Computed values

| Crystal | Symmetry | Method | Result | measured |
|---|---|---|---|---|
| potassium dicyanamide | P2_1/m | HSE06+D3 | volume 13 Å³/atom | KC2N3 (P21/c): volume 17.37 Å³/atom (diffraction) |
| LaRuGe | P4/nmm | r2SCAN+rVV10 | net magnetic moment 0.0 μB/atom | - |
| TiZr2N3 | I4/mmm | LDA | density of states within about 0.2 eV of the Fermi level 0.364 states/eV per atom | - |
| Na2Sb(AsF6)F6 | P-3 | r2SCAN | density 3.44 g/cm³; energy above competing phases 2 meV/atom; cohesive energy 3.79 eV/atom | - |